Calculations on NiRu2B2 [P4/mbm] with DFT (r2SCAN) yield a formation energy of -0.2 eV/atom.
Calculations on GaBP2 [P3m1] with PBEsol+D3(BJ) yield a lowest optical phonon at the zone centre (negative if imaginary) of 103.1 cm⁻¹.
Calculations on PtCu [P-6m2] with PET-MAD-S 1.6 (machine-learned potential) yield a formation energy of -0.2 eV/atom.
Calculations on CsCl-type TaMo with DFT (PBE) yield a density of states within about 0.2 eV of the Fermi level of 0.632 states/eV per atom, a mean Fermi velocity of 7.493 10⁵ m/s, a shear modulus (Hill average) of 78.98 GPa, a Young's modulus (Hill average) of 212.6 GPa, an elastic constant C11 of 380.1 GPa and an elastic constant C12 of 155.4 GPa.
With DFT (PBEsol), we obtain for K3AuO (potassium auride oxide) [Pm-3m] a lowest optical phonon at the zone centre (negative if imaginary) of 45.58 cm⁻¹.
With r2SCAN with spin-orbit coupling, ΔSCF scaled to measurement, we obtain for RbBaScSi2O7 [P21/m] an energy of Pb²⁺'s A band in absorption of 5.10 eV.
With DFT (r2SCAN), we obtain for NaSr2LaSe4 [I4/mmm] a volume of 30 Å³/atom.
With DFT (r2SCAN), we obtain for TaO2F [P4/mmm] (remark: without LO-TO splitting) a highest zone-center phonon of 530 cm-1.
With DFT (r2SCAN), we obtain for MoCoAgCu [F-43m] a density of states within about 0.2 eV of the Fermi level of 0.649 states/eV per atom, a mean Fermi velocity of 2.847 10⁵ m/s, a spin polarisation near the Fermi level of -39.68 %, a largest spin moment on one atom of 1.688 μB, a Drude plasma energy (mean over directions) of 3.374 eV and a resistivity times mean free path, ρλ (mean over directions) of 13.79 10⁻¹⁶ Ω m².
Calculations on TlCr(SO4)2 [P-3] with DFT (r2SCAN) yield a formation energy of -1.7 eV/atom.
With DFT (PBEsol), we obtain for ordered Cd0.5Mg0.125Zn0.375Se0.375Te0.625 [Pm] a formation energy of -0.5 eV/atom.
With Tsu-Esaki tunnelling with the PBEsol/HSE06 barrier and PBEsol band mass, we obtain for HfN/HfO2/SiO2 (t_HfO2 = 2.6 nm, t_SiO2 = 0.5 nm, O plane with 1 C + 2 N, contact plane with 3 Ga, 2nd plane with 3 C + 1 vac.) a log10 of the gate leakage of -4.48 A/cm².
In the lab, PtO2 (P-3m1) shows a band gap of 1.8 eV (nanostructure, quoted from Jin et al.). Calculations on PtO2 (platinum dioxide) [P42/mnm] (fixed SnO2 cell) with DFT (PBEsol) yield a calculated band gap of 0.0 eV.
With DFT (PBEsol), we obtain for Ni3Si (trinickel silicide) [Pm-3m] (+1.6% uniaxial deformation along [111]) a lowest optical phonon at the zone centre (negative if imaginary) of 199.7 cm⁻¹.
Calculations on cubic BaF2 [Fm-3m] with LAK (remark: doubtful) yield a hole mass (harmonic mean over directions) of 3.738 m_e.
With DFT (PBE), we obtain for LiCuAl [P-62m] a volume of 14 Å³/atom.
With DFT (r2SCAN), we obtain for La2Rh2Cd [P4/mbm] a density of 8.50 g/cm³, an energy above competing phases of 51 meV/atom, a cohesive energy of 4.63 eV/atom and a states at Fermi level of 0.66 per eV per atom.
In experiments on unstrained InP (F-43m), the volume is 25.27 Å³/atom (diffraction). With Vashishta (force field), we obtain for zinc-blende InP [F-43m] (-2.4% uniaxial strain along [111]) a volume of 25 Å³/atom.
With r2SCAN+U+rVV10, we obtain for Mn3W2Br12 [C2/m] (remark: the magnetic order is undecided) a magnetisation of 0.35 T.
With hybrid DFT (HSE06), we obtain for PrB2O4Cl [P-1] (remark: 4f levels left out) a calculated band gap of 6.6 eV.
With r2SCAN with independent particles and G0W0's gap, at 589 nm, we obtain for Na3Nb3O6(BO3)2 [Cc] (gap: G0W0, wavelength: 589, thickness: 500) a refractive index at 589 nm, if that lies below the direct gap of 1.97 and a birefringence at 589 nm, if that lies below the direct gap of 0.015.
Calculations on ThCr2Si2-type Co2ScSi2 with DFT-LDA yield a density of states within about 0.2 eV of the Fermi level of 0.504 states/eV per atom.
Experiment gives Zr3Al (Pm-3m) at ambient pressure a volume of 21.18 Å³/atom (diffraction). Calculations on Zr3Al [Pm-3m] (P = 6 GPa) with PET-MAD-S 1.6 (machine-learned potential) yield a volume of 20 Å³/atom.
With DFT (r2SCAN), we obtain for SrPt [Cmcm] a calculated band gap of 0.0 eV.
Calculations on CaNi2B2N [I4/mmm] with DFT (r2SCAN) yield a resistivity at 300 K of 26 μΩ cm.
With r2SCAN+U, we obtain for pyrochlore Mn2Sc2O7 a density of 4.70 g/cm³ and an energy above competing phases of -35 meV/atom.
With VASP (PBEsol with hybrid band edges), we obtain for SnS with 50% SnSe, doped with 10^16.4 cm⁻³ Na, grown at 400 °C with anion share 1 a log10 of the holes per cm³ of 18.70, a log10 of the solubility per cm³ of 19.90 and a supersaturation of -0.644 eV.
With DFT (r2SCAN), we obtain for Ba3MgTaNbO9 [P3m1] a formation energy of -3.3 eV/atom.
With r2SCAN+rVV10, we obtain for Bi3AlO6 [R3] a formation energy of -1.7 eV/atom.
With r2SCAN+rVV10, averaged at 300 K, we obtain for Ca3Al2As4 [Pnnm] a mean hole mass of 0.51 mₑ.
Calculations on a neutral missing magnesium atom in MgAlInTiN4 [P3m1] (cell size N_atoms = 32) with SCAN (remark: doubtful: the moment doesn't fit the electron count, so bands are partly filled on this k-mesh) yield a net spin moment of the cell of 1.763 μB and a largest spin moment on one atom of 0.357 μB.
With r2SCAN+rVV10, we obtain for SrHCl (strontium hydride chloride) [P4/nmm] a formation energy of -1.9 eV/atom.